Calculated properties

InGa3N4 in Pm, monoclinic / N12-SX / calculated electronic band gap: 2.40 eV [observed: InGa3N4 (alloy, P63mc): band gap 2.55 eV (film, 105 nm, 295 K, optical transmission)]
Pd6AlSn in P4/mmm, tetragonal / DFT (r2SCAN) / Re εr at 633 nm wavelength: -3.9 / imaginary part of the relative permittivity at 633 nm: 34
barium digermanide in Pnma, orthorhombic, at T = 600 K / DFT (r2SCAN) / cutoff frequency for 50% of the phonon heat transport in 100 nm grains: 32 1/cm / cutoff frequency for 90% of the phonon heat transport in 100 nm grains: 62 1/cm
LaY2PuO8 in Cmmm / DFT (r2SCAN) / dNN(Pu–O): 2.00 angstrom / dNN(Y–O): 2.18 angstrom / dNN(La–O): 2.28 angstrom
Hg2CdS3 in Cc, monoclinic / r2SCAN + SOC / spin-orbit split-off energy: 0.062 eV / valence-band spin-splitting energy: 0.00 meV / linear-in-k valence-band spin-splitting parameter: 0.08 eV Å / spin-orbit-induced spin splitting in the conduction band: 0.00 meV / spin-splitting coefficient α for conduction electrons: 0.06 eV Å
RuSeS in Pmn21, orthorhombic / hybrid DFT (HSE06) / optical dielectric constant: 13.0 / real part of the refractive index: 3.60 / birefringence Δn: 0.348 / sub-bandgap reflectance: 0.320 / αel: 9.66 Å³ per formula unit
BaSrCuGe3 in Fmmm, orthorhombic / DFT (r2SCAN) / ρλ along the worst axis: 185 ×10⁻¹⁶ Ω m²
MgCrF6 in R-3, rhombohedral / r2SCAN+U / modulus of rigidity: 36 GPa / E-modulus: 76 GPa
CoPt (001) (P4/mmm) grown on NiO (100) (Fm-3m) / r2SCAN+rVV10 (remark: this method failed a lab check: work of separation) / ideal work of separation (W_sep): 2.00 J m-2
AgGaP2Se6 in P-31c, trigonal / r2SCAN+rVV10 / electron density-of-states effective mass: 0.23 m_0 / conduction band effective density of states Nc at 300 K: 2.7e+18 cm^-3 / energy offset of the second conduction band from the first: 0.78 eV / mh*: 1.6 m_0 / mh* (DOS): 5.1 m_0 / effective density of states in the valence band at 300 K: 2.9e+20 cm^-3
Ba2SrCaPt in P4/mmm, tetragonal / DFT (r2SCAN) / electric field gradient (EFG) Vzz at barium nuclei: -9.00 ×10²¹ V/m² / asymmetry parameter η of the Ba EFG tensor: 0.25 / unsigned quadrupole coupling constant (QCC) of Ba: 51.4 MHz / highest NQR transition frequency for Ba: 26.0 MHz / electric field gradient (EFG) Vzz at calcium nuclei: -4.30 ×10²¹ V/m² / asymmetry parameter η of the Ca EFG tensor: 0.00
Mg3WN4 in Pmn21, holes / r2SCAN + SOC / thermoelectric power at 300 K and a carrier density of 1e+18 cm⁻³: 694 μV K⁻¹ / thermoelectric power at 300 K and a carrier density of 1e+19 cm⁻³: 496 μV K⁻¹ / thermoelectric power at 300 K and a carrier density of 1e+20 cm⁻³: 303 μV K⁻¹ / thermoelectric power at 300 K and a carrier density of 1e+21 cm⁻³: 140 μV K⁻¹
CuNi4InSe8 in F-43m, cubic / DFT (r2SCAN) / local magnetic moment on Cu: -0.08 Bohr magnetons / local magnetic moment on Ni: 0.92 Bohr magnetons / local magnetic moment on In: 0.03 Bohr magnetons
In3AsS3 in P21/m, monoclinic / DFT (PBEsol) / ΔHf: -0.37 eV/atom
GeTiTe3, point defect I(Te) in a sheet, 1/24 substitution / hybrid DFT (HSE06) (remark: doubtful: the cells may be in different spin or electronic states, so their differences needn't come from the stated change) / substitutional energy: 3.87 eV
Mg4GeSi in P4/mmm, tetragonal, p-type carriers / HSE06 + SOC / thermoelectric power at 300 K and a carrier density of 1e+18 cm⁻³: 527 μV K⁻¹ / thermoelectric power at 300 K and a carrier density of 1e+19 cm⁻³: 333 μV K⁻¹ / thermoelectric power at 300 K and a carrier density of 1e+20 cm⁻³: 160 μV K⁻¹ / thermoelectric power at 300 K and a carrier density of 1e+21 cm⁻³: 45 μV K⁻¹
Hf2ZnN in R-3m, rhombohedral / DFT (r2SCAN) / modulus of rigidity: 94.7 GPa / E-modulus: 236 GPa / ν: 0.24 / density: 11.8 g cm⁻³ / bulk modulus of elasticity: 154 GPa / universal elastic anisotropy index: 0.97
Sr6SnO8 in Fm-3m, cubic, point defect Li(Sr), optimal growth conditions for forming the defect / r2SCAN with HSE06 band edges (remark: further charges may be stable) / formation energy ΔEf with the Fermi level at the center of the bandgap: 0.91 eV
BaCa2Ag2 in P21/m, monoclinic / DFT (r2SCAN) / calculated electronic band gap: 0.00 eV
HoNi4Au in F-43m, cubic / DFT (r2SCAN) / bulk modulus B0: 165 GPa
La2IrPt3Si4 in P-4m2, tetragonal / DFT (r2SCAN) / N(EF) with SOC: 0.50 per eV per atom / E_coh (SOC): 5.97 eV/atom
Hf6TaIn5 in Cmmm / DFT (r2SCAN) / average interband contribution to Im(ε) in the 800–2500 nm range: 41
double perovskite Sr2YSbO6 / DFT (r2SCAN) / static dielectric constant: 16.6 [observed: Sr2YSbO6 (tetragonal): static permittivity 10.9 (at 1 MHz)]
Cd3Hg2SeTe4 in R3m / DFT (r2SCAN) (remark: doubtful: the gap is so narrow that the bands may be inverted) / mh* (harmonic average over directions): 0.064 m_0